Simulation summary

At the r2SCAN level, La2Cu2In in P4/mbm shows a density of 7.11 g/cm3, a cohesive energy (E_coh) of 3.98 eV per atom and a density of states at the Fermi energy of 0.69 per eV per atom. According to r2SCAN, Co4Pt in P63/mmc has a density of 11.93 g/cm3, an energy above the convex hull of competing phases of 109 meV atom⁻¹, a cohesive energy (E_coh) of 4.90 eV per atom and a density of states at the Fermi energy of 0.61 per eV per atom. According to SevenNet-0 (machine-learned potential), the (110) surface of TiNbGe4 in F222 (6.6 Å film) has a surface energy σ of 1.01 J m⁻². At the MACE-MPA-0 (machine-learned potential) level, HfZrN2 in P4/mmm (on the lattice of HfZrC2) shows a lowest optical-branch frequency at the BZ center (negative for an imaginary mode) of 87.84 1/cm. At the r²SCAN0 level, B3 BeS shows a theoretical smallest direct gap of 7.917 eV. According to PBE, wurtzite SiC (biaxial ε∥ = -2.25%, (10-10) plane) has a lowest optical-branch frequency at the BZ center (negative for an imaginary mode) of 256.6 1/cm. In the lab, NiSb (P63/mmc) shows a volume of 17.28 Å³/atom (diffraction). According to LDA, breithauptite (NiSb) has a V/N of 16.3 Å³ per atom. When AgCuS (room-temperature orthorhombic (beta), Cmc21) is measured, the band gap is 1.25 eV (powder, 300 K, diffuse reflectance). At the HSE06 level, AgCuS in Cmcm shows a theoretical Eg of 1.21 eV. According to r²SCAN+rVV10, Tl4Nb2S11 in C2 has a magnetization M of 0.00 μB/atom. In the lab, unstrained ZnO (phase not stated) shows a band gap of 3.2 eV (near room temperature). At the HSE06@PBE level, B1 ZnO (biaxial ε∥ = -3%, (110) plane) shows a theoretical Eg of 2.49 eV. At the r²SCAN+rVV10 level, the (10-1) BaSeS surface in Cc shows a surface energy σ of 0.35 J m⁻². In experiments on CdSe (P63mc), the band gap is 1.8 eV (0 K). According to GW (G0W0@PBEsol), cadmoselite (CdSe) has a theoretical smallest direct gap of 1.267 eV.